Am₅Ru₂O₁₂ in #12
functional: DFT-r2SCAN
ωp: 0.72 eV
root-mean-square Fermi velocity: 0.75 ×10⁵ m/s
figure of merit ρ0λ: 77.0 ×10⁻¹⁶ Ω m²
smallest intraband plasma frequency: 0.52 eV
maximum Drude plasma frequency: 0.84 eV
electrical resistivity times electron mean free path (ρ·λ) for transport along the best axis: 59.9 ×10⁻¹⁶ Ω m²

Sr₄AsSbBr₂ in #10
functional: DFT-r2SCAN
lowest zone-center optical phonon frequency (negative if imaginary): 38.14 cm-1

amorphous C35Si34N31 at 2.934 g/cm³
functional: r²SCAN+rVV10
remark: a learned potential made the glass
Young's modulus of elasticity: 273.495 GPa
average coordination number: 3.479
avg. bond length: 1.720 Å
energy of formation ΔEf: -0.334 eV atom⁻¹
P: 0.214 GPa

Fe₃Ni₄Ga in #123
functional: DFT-PBEsol
lowest zone-center optical phonon frequency (negative if imaginary): 140.1 cm-1

Ca₂In in #62
functional: DFT-r2SCAN
G: 17.8 GPa
Young's modulus of elasticity: 44.5 GPa
Poisson ratio (ν): 0.25
ρ: 3.36 g cm⁻³
bulk modulus −V(∂P/∂V): 29.0 GPa
universal anisotropy index A^U: 0.54

Hf₅Co₄ in #12
functional: DFT-r2SCAN
resistivity–mean free path product along the worst axis: 20.7 ×10⁻¹⁶ Ω m²

NiPSe3 in C2/m
functional: r²SCAN+rVV10
valence-band density-of-states effective mass: 3.3 mₑ
effective density of states in the valence band at room temperature: 1.5e+20 cm⁻³
spacing between the uppermost valence band and the next one of like spin: 0.00 eV

Ca₂In₈Bi in #123
functional: DFT-r2SCAN
resistivity–mean free path product along the worst axis: 15.8 ×10⁻¹⁶ Ω m²

Sc₁₂Co₆Ge in #204
functional: DFT-r2SCAN
Sc-3d N(EF) per eV per Sc atom: 0.38
Co-3d N(EF) per eV per Co atom: 0.27
Ge-4s N(EF) per eV per Ge atom: 0.004
Ge-4p N(EF) per eV per Ge atom: 0.087

Sc₆As₂PTe₃ in #12
functional: DFT-r2SCAN
main component Vzz of the EFG tensor at As: 0.63 ×10²¹ V/m²
As quadrupolar asymmetry parameter ηQ: 0.57
magnitude of CQ(As): 4.76 MHz
highest NQR transition frequency for As: 2.50 MHz
main component Vzz of the EFG tensor at P: -0.44 ×10²¹ V/m²
P quadrupolar asymmetry parameter ηQ: 0.15

BaMn3Fe3O11 in Cmcm
functional: r²SCAN+U
electron density-of-states effective mass: 2.4 mₑ
NC (300 K): 9.1e+19 cm⁻³
energy separation to the next conduction band of the same spin: 0.00 eV
energy of the opposite-spin conduction band minimum above the CBM: 0.51 eV
hole effective mass: 3.3 mₑ
valence-band density-of-states effective mass: 3.6 mₑ

Ta2CoNi3 in R-3m
functional: RPA@r²SCAN
ΔEf: -0.20 eV atom⁻¹

K₅AgO₂Se in #123, -1% [001] uniaxial strain
functional: HISS
theoretical min. direct gap: 3.405 eV
reciprocal of the direction-averaged inverse hole effective mass: 1.580 mₑ

CuAl in P4/nmm
functional: DFT-r2SCAN
remark: elastically unstable
elastic stiffness C11: 123 GPa
elastic stiffness C12: 134 GPa
elastic stiffness C13: 95.3 GPa
elastic stiffness C33: 242 GPa
elastic stiffness C44: 99.5 GPa
elastic stiffness C66: 78.6 GPa

scheelite-type barium tungstate
functional: DFT-r2SCAN
net magnetic moment μ: 0.00 μB per atom

Mg₅AgGa₂ in #55
functional: DFT-r2SCAN
reflectance at 450 nm: 80 %
reflectance at 550 nm: 81 %
reflectance at 633 nm: 81 %
reflectance at 650 nm: 80 %

BaSbAsO₆ in #149
functional: DFT-r2SCAN
electron effective mass: 0.46 mₑ

europium hydride chloride in #129
functional: DFT-r2SCAN
net magnetic moment μ: 2.33 μB per atom

Li₄Pd₂TlGe in #115
functional: DFT-r2SCAN
free-carrier plasma energy without interband screening: 6.11 eV
lowest principal unscreened plasma frequency: 5.62 eV
lowest bulk plasmon energy: 11.85 eV
localized surface plasmon resonance quality factor −ε1/ε2 at 633 nm: 3.2
solar absorptance αs (opaque): 21 %
luminous transmittance T_lum for a 10 nm thin film: 60 %

AgTiWO₆ in #15
functional: DFT-r2SCAN
modulus of the Ag atomic spin moment with SO coupling: 0.43 μB

La₂Pt₄AuSb₃ in #115
functional: DFT-r2SCAN
ωp: 3.60 eV
root-mean-square Fermi velocity: 5.30 ×10⁵ m/s
figure of merit ρ0λ: 21.8 ×10⁻¹⁶ Ω m²
smallest intraband plasma frequency: 1.96 eV
maximum Drude plasma frequency: 4.19 eV
electrical resistivity times electron mean free path (ρ·λ) for transport along the best axis: 16.5 ×10⁻¹⁶ Ω m²

Co₅NiPt₄ in #47
functional: DFT-r2SCAN
resistivity–mean free path product along the worst axis: 15.6 ×10⁻¹⁶ Ω m²
transport spin polarisation: 57 %

K₃Cu₃Th₂S₇ in #63
functional: B3LYP
theoretical Eg: 2.90 eV
measured: optical gap = 2.49 eV (at an unstated temperature, by optical spectroscopy)

YZn₂SbO₆ in #146
functional: DFT-PBEsol
ΔEf: -2.07 eV atom⁻¹

Ca₁₃Zn₂ in #2
functional: DFT-r2SCAN
cell volume per atom: 38.5 Å³/atom

ZrS2 in P63mc
functional: r²SCAN+rVV10
main component Vzz of the EFG tensor at Zr: -0.46 ×10²¹ V/m²
Zr quadrupolar asymmetry parameter ηQ: 0.00
magnitude of CQ(Zr): 1.94 MHz
highest NQR transition frequency for Zr: 0.583 MHz

CdAl2I8 in C2/m
functional: r²SCAN+rVV10
cadmium 4d occupation number per atom: 10
normalized first moment of the occupied Cd 4d projected density of states about the VBM: -7.98 eV
aluminum 3p occupation number per atom: 1.8
iodine 5p occupation number per atom: 5.3
normalized first moment of the occupied I 5p projected density of states about the VBM: -1.50 eV

YbIn(100) on top of ThN(100)
functional: r²SCAN+rVV10
work of separation per unit area: 2.16 J/m²
minimum atom–atom distance between film and substrate: 2.37 Å
ΔΦ (YbIn relative to ThN): 0.51 eV

NbNi4Rh in F-43m, (100) surface, ending in half a plane of Rh over 2 Ni
functional: DFT-r2SCAN
m_loc of the uppermost Rh sites: 0.46 μB
m_loc of the uppermost Ni sites: 0.65 μB

AgCdPS₄ in #82
functional: WC
reciprocal of the direction-averaged inverse hole effective mass: 0.748 mₑ

Sn₂HgS₃ in #139
functional: r²SCAN+SOC
density of states within about 0.4 eV of the Fermi energy: 0.269 states/eV per atom

MgCdZnAs₂ in #142, temperature: 300
functional: r²SCAN+rVV10
lattice contribution to the c-axis thermal conductivity at room temperature from Boltzmann transport theory at the r2SCAN level: 1.00 W m⁻¹ K⁻¹